Calculated properties

[PBEsol] Zr3ScN4 (Pm-3m) (remark: doubtful): density of states within about 0.4 eV of the Fermi energy = 0.276 states/eV per atom
[r2SCAN] YCd₃ (Fm3̄m): bulk resistivity at room temperature = 14.4 uOhm cm
[HSE06] alpha-lanthanum metaborate: calculated minimum vertical gap between the valence and conduction bands = 7.40 eV
[r2SCAN] Hf₂NiN (Cmcm): density = 12.79 g/cm³, atomization energy per atom = 6.67 eV per atom, total DOS at the Fermi energy = 0.52 per eV per atom
[r2SCAN] scandium digermanate (Fd3̄m): formation energy per atom = -2.77 eV per atom
[PBEsol] L12 ZrAl3 (Pm-3m): magnetic moment per atom = 0.00 μ_B/atom
[r2SCAN] Co₄NiRh (Amm2): formation energy per atom = 0.00 eV per atom
[rev-vdW-DF2] CdBrCl (P3m1): volume per atom = 26.9 Å³ per atom
[CHGNet 0.3.0 (machine-learned potential)] hcp hafnium metal, under 4 GPa pressure: volume per atom = 21.5 Å³ per atom; vs observed: Hf (P63/mmc) at ambient pressure: volume = 22.35 Å³/atom (diffraction)
[r2SCAN] PbCdTi₂O₆ (P3̄): K0 = 43 GPa
[PBEsol] B3 aluminium arsenide, fixed GaAs cell: average nearest-neighbor distance = 2.464 Å, ⟨d⟩ from the Al site to its 4 NNs = 2.464 Å
[GFN1-xTB (tight binding)] Si₄Ge₃C (P4̄3m), P on the Ge site, 1/12 substitution: density of states within about 0.4 eV of the Fermi energy = 0.107 states/eV per atom